Compound; Symmetry; Case; Method; Remark; Result; experiment
nepheline (KNa3Al4Si4O16); -; -; r2SCAN; -; atomic volume 13 Å³ per atom; volume = 13.02 Å³/atom (diffraction)
Zr5C3Sn2; C2/m, no. 12; S incorporated on the C sublattice (S(C)) (site 2 of 2), 1 out of 9; PBEsol; -; substitution energy -0.6 eV; -
Tl2YBiS4; P2/m, no. 10; -; r2SCAN; -; conduction-band effective mass 0.25 m_0; -
As2Se2S; R-3m, no. 166; -; r²SCAN+rVV10; -; "E_hull 46 meV/atom; atomisation energy per atom 3.03 eV per atom; volumetric mass density 5.10 g/cc"; -
GeI2 on PtSe2; -; -; HSE06 with r²SCAN's spin-orbit shift; -; "theoretical band gap Eg of PtSe2 1.741 eV; theoretical band gap Eg of GeI2 2.665 eV"; -
Ca5Ge4; C2/m, no. 12; -; r2SCAN; -; "volume-specific absorption cross-section σ_abs/V of a small sphere in H₂O (400–700 nm) 11 μm²/μm³; volume-specific absorption cross-section σ_abs/V of a small sphere in H₂O (700–1350 nm) 4.0 μm²/μm³"; -
Cu2GeSb2S6; I-42m, no. 121; -; Slack's formula on optB86b-vdW's elastic constants; -; lattice thermal conductivity at 300 K from the Slack model 0.7 W/(m K); -
HfO2; Pca21; N migration by the interstitial mechanism, polar orthorhombic, charge -3; r2SCAN; r2SCAN's barrier changed by -0.35 eV from the smaller supercell to the larger, so it may not be converged in the cell's size; "[0 0 1] migration barrier 1.28 eV; upper bound to the energy barrier for 2D migration in the (0 1 0) plane 1.44 eV; activation barrier for 3D migration (upper bound) 2.15 eV"; -
AsO2F; Cc, no. 9; -; HSE06; -; theoretical band gap 3.4 eV; -
MnIn2SnO6; R-3; -; HSE06; -; theoretical band gap 1.8 eV; -
La6AuAl2; P-62m, no. 189; -; r2SCAN; -; DOS(EF) 1.19 per eV per atom; -
AgCuBr6; R-3, no. 148; -; PBEsol+DMFT; -; "largest long-lived d-shell local moment in the paramagnetic state 0.002 Bohr magnetons; largest instantaneous d-shell moment m_inst 0.265 Bohr magnetons; QP mass enhancement 1.000"; -
c-indium oxide; -; vacancy on the In sublattice (V(In)); HSE06; shallow levels aren't counted; min. stable charge state -3 e; -
Ca2FeCo3Si2P2; C2, no. 5; -; MACE-MPA-0 (machine-learned potential); -; "transverse sound velocity vt of the polycrystalline aggregate 3.823 km s⁻¹; ΘD (elastic) 512.7 K"; -
Ca2ZnP2; Cmc21; at 600 K; r2SCAN; -; "wavenumber below which vibrational modes carry 50% of the heat current 55 1/cm; wavenumber below which vibrational modes carry 90% of the heat current 184 1/cm"; -
Tl2BeF4; Pnma; -; r2SCAN; -; ΔEf -2.6 eV per atom; -
SrMg3La2; P4/mmm, no. 123; -; PBEsol; -; atomic volume 32 Å³ per atom; -
SrAl4Sb2O12; I4/m, no. 87; at a temperature of 600 K; r2SCAN; -; "median phonon MFP for thermal transport 9.3 nm; median group velocity vg of the heat carriers 2.9 km s⁻¹; median τ of heat-carrying phonons 3.4 ps"; -
La3SbS6; Cmc21; self-trapped electron; r²SCAN+rVV10; -; "energy gain of the trapped state over the delocalized state 0.50 eV; level position below the CBM 1.51 eV; strain energy of the distorted lattice 1.01 eV"; -
Ca8BiSb5; I-4, no. 82; -; r²SCAN+rVV10; -; "mean Ca Bader volume 15.4 Å³; mean Bi Bader volume 50.9 Å³; mean Sb Bader volume 49.7 Å³"; -
calcium tungstate; I41/a, no. 88; -; r²SCANh; -; theoretical band gap 5.5 eV; -
(01-15) GdCuO2 surface; R-3m, no. 166; terminated by a half-occupied layer of GdO2 over Cu, from the bulk band edges; HSE06; -; surface electron affinity (EA) 2.0 eV; -
Ga2SeO6; P42/mnm, no. 136; -; r2SCAN; -; bulk modulus B 216 GPa; -
Mn4Se3S; P-43m, no. 215; -; r2SCAN; not the ground state; "ν_VRH 0.382; polycrystalline longitudinal sound velocity 4.405 km s⁻¹; transverse sound velocity vt of the polycrystalline aggregate 1.928 km s⁻¹; ΘD (elastic) 221.2 K"; -